Computed values

[r²SCAN+rVV10] C5H6AuCl2N11 (P-1): atomic volume = 12.4 A^3/atom; vs measured: volume 12.93 Å³/atom (150 K, diffraction)
[PBEsol, at 300 K with vibrations, on the crystal relaxed again in that] AlB2-type HfB2 (P6/mmm): atomic volume = 9.8 A^3/atom; vs measured: volume 9.90 Å³/atom (diffraction)
[DFT (r2SCAN)] CaYIn (P6_3/mmc): atomic volume = 29.2 A^3/atom
[DFT (r2SCAN)] MgNiAg4Si2S8 (Amm2): atomic volume = 20.8 A^3/atom
[r²SCAN+U+rVV10] FeTiO3 (P-1): atomic volume = 10.5 A^3/atom; vs measured: FeTiO3 (R-3): volume 10.53 Å³/atom (diffraction)
[Stillinger-Weber (force field)] Zn5HgS4Se2 (P3m1): atomic volume = 21.7 A^3/atom
[DFT (r2SCAN)] CaZnHf2N4 (R-3m): atomic volume = 12.2 A^3/atom
[DFT (r2SCAN)] ZrCu2Zn9 (I4_1/amd): atomic volume = 14.2 A^3/atom
[r²SCAN+SOC] LaPd5 (F-43m): atomic volume = 18.0 A^3/atom; vs measured: LaPd5 (P6/mmm): volume 17.97 Å³/atom (diffraction)
[DFT (r2SCAN)] Fe15Al4Ge4O32 (R3): atomic volume = 10.4 A^3/atom
[DFT (r2SCAN)] Sr2GaRuO6 (Fm-3m): atomic volume = 11.9 A^3/atom
[DFT (LDA)] KNaCa2Br6 (R3): atomic volume = 30.6 A^3/atom